| crystal | symmetry | theory | result | lab value |
|---|---|---|---|---|
| BOS | P1 | r²SCAN+rVV10 | calculated direct band gap 2.44 eV | - |
| chalcopyrite ZGP | I-42d | HSE06 | calculated direct band gap 2.04 eV | smallest direct gap 2.34 eV (chalcopyrite, 298 K, at Gamma) |
| monoclinic BaPbV$_{2}$O$_{7}$ (barium lead vanadium oxide) | P2$_{1}$/c | HSE06 | calculated direct band gap 4.39 eV | - |
| orthorhombic intermetallic KLi$_{2}$Bi | Pmmn | HSE06 | calculated direct band gap 0.83 eV; calculated SOC-corrected band gap 0.50 eV; calculated lowest direct energy gap with spin–orbit effects 0.50 eV | - |
| monoclinic CH$_{9}$Cl$_{2}$N$_{5}$ | P2$_{1}$/c | HSE06 | calculated direct band gap 6.28 eV; calculated SOC-corrected band gap 6.28 eV | - |
| Be2Ge5N8 | P21/m | PBEsol | calculated direct band gap 2.36 eV; calculated SOC-corrected band gap 2.33 eV | - |
| tetragonal Tl$_{2}$InGaTe$_{4}$ (thallium indium gallium telluride) | P4$_{2}$/mcm | HSE06 | calculated direct band gap 0.97 eV | Tl2InGaTe4 (alloy, I4/mcm): band gap 0.85 eV (thermal gap from resistivity and Hall carrier density) |
| α-caesium lead iodide | - | HSE06 | calculated direct band gap 1.76 eV; calculated SOC-corrected band gap 0.40 eV; calculated lowest direct energy gap with spin–orbit effects 0.40 eV | - |